C8H10NO3 (P-1, 44 atoms per cell, 173 K, diffraction) by measurement -> cell volume 408 Å³
TaSe2 (4H(b), P63/mmc, Z = 4) by measurement -> cell volume 261 Å³
MnGa2Co (Fm-3m, 16 atoms per cell, diffraction) by measurement -> cell volume 200 Å³
V2N (β, P-31m, Z = 3) by measurement -> cell volume 96 Å³
Li2BaGeS4 (tetragonal, I-42m, Z = 2) by measurement -> cell volume 354 Å³
Zr (β (bcc), Im-3m, 2 atoms per cell, 1135 K) by measurement -> cell volume 47 Å³
MnH8C6O4 (C2/c, Z = 4, 120 K, diffraction) by measurement -> cell volume 734 Å³
CsSnBr3 (cubic perovskite, Pm-3m, 5 atoms per cell, synchrotron powder XRD) by measurement -> cell volume 195 Å³
YClO (P4/nmm, 6 atoms per cell, diffraction) by measurement -> cell volume 100 Å³
AlPO4 (hexagonal, P3121, Z = 3) by measurement -> cell volume 232 Å³
Si3Ru2 (Pbcn, 40 atoms per cell, diffraction) by measurement -> cell volume 538 Å³
Y (hcp, P63/mmc, 2 atoms per cell) by measurement -> cell volume 66 Å³
K4CdCl6 (R-3c, hexagonal axes, Z = 6, diffraction) by measurement -> cell volume 1880 Å³
YB6 (CaB6 type, Pm-3m, 7 atoms per cell, polycrystal, prepared from elements) by measurement -> cell volume 69 Å³
NaClO3 (NaClO3 type, P213, 20 atoms per cell) by measurement -> cell volume 281 Å³
GdH18C3S3O18F9 (P63/m, 104 atoms per cell, 80 K, diffraction) by measurement -> cell volume 1200 Å³
RbMnCl3 (cubic perovskite, Pm-3m, 5 atoms per cell, high-pressure phase quenched to ambient conditions) by measurement -> cell volume 129 Å³
SiO2 (α-cristobalite, P41212, Z = 4, 298 K) by measurement -> cell volume 171 Å³
FeSi2 (beta, orthorhombic, Cmce, Z = 16, Cmce setting, powder XRD) by measurement -> cell volume 604 Å³
KAgN2O6 (P21/c, 40 atoms per cell, diffraction) by measurement -> cell volume 563 Å³
BaFe2As2 (I4/mmm, Z = 2, powder XRD) by measurement -> cell volume 205 Å³
Eu2Te4O11 (C2/c, Z = 4, diffraction) by measurement -> cell volume 1000 Å³
GdRuSi (CeFeSi type, P4/nmm, 6 atoms per cell, 298 K, X-ray powder diffraction) by measurement -> cell volume 116 Å³
TbZnNi (P-62m, 9 atoms per cell, single crystal, single-crystal diffraction) by measurement -> cell volume 162 Å³
PuP (NaCl type, Fm-3m, Z = 4) by measurement -> cell volume 182 Å³
Ti3Sn (hexagonal D0_19, P63/mmc, Z = 2, literature value) by measurement -> cell volume 144 Å³
NiH6C4O6 (P21/c, 34 atoms per cell, 298 K, diffraction) by measurement -> cell volume 325 Å³
GdNiSn (Pnma, Z = 4, diffraction) by measurement -> cell volume 249 Å³
ZrCoSb (half-Heusler, F-43m, Z = 4) by measurement -> cell volume 223 Å³
Ca4Al6SO16 (I23, Z = 2, diffraction) by measurement -> cell volume 776 Å³
CoGe (cubic B20 (FeSi type), P213, Z = 4, powder, earlier published value) by measurement -> cell volume 100 Å³
CaO (cubic, Fm-3m, 8 atoms per cell, powder, phase in biochar gasified at 600 C, XRD Rietveld refinement) by measurement -> cell volume 112 Å³